First-principles data

Compound, Symmetry, Case, Functional, Remark, Result, measured
rhombohedral Sn4As3, R-3m, -, r²SCAN, without LO-TO splitting, top optical phonon 171 cm-1, "Sn4As3 (R3m): highest zone-centre phonon = 178 cm⁻¹ (single crystal, polarized Raman)"
hexagonal Zr4AlC2Sb(11-20) surface, P-6m2, 5.0 Å film, GGA-PBEsol, -, work function 3.7 eV, -
cubic Cs4Ag3SrF12, Im-3m, -, r²SCAN, -, plasma frequency 1.47 eV; rms Fermi velocity 3.52 ×10⁵ m/s; resistivity times mean free path 88.8 ×10⁻¹⁶ Ω m²; spin polarisation of current -99 %, -
rhombohedral RbOsF6, R-3m, on the lattice of CsOsF6, PBEsol+SOC, -, net moment 0.4 μB/atom, -
trigonal Sc3As2P, P-3m1, -, r²SCAN, -, mean interband ε2 from 800 to 2500 nm 8.0, -
hexagonal SrHfZn4, P6/mmm, -, r²SCAN, -, bulk modulus 68 GPa, -
rhombohedral RaTl2Po2, R-3m, -, r²SCAN+rVV10 shifted to the HSE06 gap, -, refractive index at long wavelengths 3.22; electronic permittivity 10.4; refractive index at 589 nm 4.31; birefringence at long wavelengths 0.281; birefringence at 589 nm 0.665; onset of direct absorption at 1 per μm 2.01 eV, -
monoclinic Ti(SeO3)2, P2_1/c, Al atom occupying a Ti lattice site (Al(Ti)), r²SCAN with HSE06 band edges, -, unpaired electrons (charge +1) 0.00; unpaired electrons (charge 0) 1; unpaired electrons (charge -1) 0.00, -
triclinic BiZn2VO6, P-1, "Bi antisite on the Zn site (Bi(Zn)), site 2i at 0.28 0.91 0.59", r²SCAN with HSE06 band edges, further charges may be stable, transition level below conduction band (+3/+2) 3.25 eV; transition level above valence band (+2/+1) 0.90 eV; transition level below conduction band (+2/+1) 3.14 eV, -
orthorhombic Eu5Sn3S12, Pmc2_1, -, r²SCAN, -, mean Bader basin volume (Eu) 18.6 Å³; mean Bader basin volume (Sn) 15.3 Å³; mean Bader basin volume (S) 26.9 Å³, -
orthorhombic V2FeRh3, Cmmm, -, r²SCAN, -, width of hyperbolic range 0.00 eV; mean interband ε2 from 800 to 2500 nm 46, -
BaCa2Bi2, P-3m1, -, r²SCAN+rVV10, -, volume 40 Å³/atom, -
wurtzite GaN, -, Sn atom occupying a Ga lattice site (Sn(Ga)), HSE06, -, net spin moment (charge +1) 0 μB, -
tetragonal SrCuGaN(1 0 0) surface, P4/nmm, 3.7 Å film, r²SCAN, -, surface energy 0.9 J/m2, -
GeSiS3, P21/c, "N on S's site, site 4e at 0.22 0.53 0.44, in the growth that favours it most", r²SCAN+rVV10 with HSE06 band edges, -, formation energy with Fermi level in mid gap 1.44 eV, -
orthorhombic Ge4Se9, Pca2_1, -, r²SCAN+rVV10 and r²SCAN, -, largest longitudinal e 0.05 C/m²; largest longitudinal d 4.2 pC/N; largest shear d 9.6 pC/N; size of hydrostatic d 2.5 pC/N; largest longitudinal g 64.1 mV m/N; largest thickness coupling k2 0.2 %, -
monoclinic Sc8CuGa2, C2/m, -, r²SCAN, -, elastic constant (C46) 4.0 GPa, -
rocksalt BaO, Fm-3m, -, r²SCAN+rVV10, -, shear modulus 38.2 GPa; Young's modulus 98.7 GPa; Poisson ratio 0.29; density 6.06 g/cm³; hydrostatic bulk modulus 79.2 GPa; universal anisotropy index 0.13, "shear modulus = 36.7 GPa, Poisson's ratio = 0.297 (isotropic average of measured elastic constants), density = 5.992 g/cm³, bulk modulus = 74.06 GPa (298 K, isothermal)"
tetragonal InO, I4/mmm, "temperature: 300, mass of: O, mass: 79.0", "Boltzmann equation in r²SCAN+rVV10, with O's mass set to 79", -, "share of the lattice thermal conductivity that is tunnelling between modes at 300 K by the Boltzmann equation in r2SCAN, with one element's mass changed 1.14 %; share of the heat-carrying phonons' scattering that is by four-phonon collisions at 300 K by the Boltzmann equation in r2SCAN, with one element's mass changed 7.3 %; free path beyond which half of the heat is carried at 300 K by the Boltzmann equation in r2SCAN, with one element's mass changed 90.0 nm; lattice thermal conductivity along a at 300 K by the Boltzmann equation in r2SCAN, with one element's mass changed 20.13 W/(m K); lattice thermal conductivity along b at 300 K by the Boltzmann equation in r2SCAN, with one element's mass changed 20.13 W/(m K); lattice thermal conductivity along c at 300 K by the Boltzmann equation in r2SCAN, with one element's mass changed 13.22 W/(m K)", -
cubic Sc4FeAl3, Im-3m, -, r²SCAN, -, shear modulus 55 GPa; Young's modulus 134 GPa, -
cubic Fe6Sn23, Fm-3m, -, r²SCAN, -, bulk modulus 56 GPa, -
orthorhombic TiRuAs, Ima2, -, r²SCAN, -, states at the Fermi level per eV per atom of its element (Ti 3d) 0.83; states at the Fermi level per eV per atom of its element (Ru 4d) 0.49; states at the Fermi level per eV per atom of its element (As 4s) 0.012; states at the Fermi level per eV per atom of its element (As 4p) 0.095, -
rhombohedral Al3O3N, R-3m, -, r²SCAN, -, gap slope with pressure 37.5 meV/GPa; computed gap slope with log volume -8.78 eV; computed least direct gap slope with log volume -8.78 eV; hydrostatic bulk modulus 234 GPa, -
triclinic ordered MgSn0.75Ge0.25P2, P1, -, r²SCAN, -, volume 24 Å³/atom, -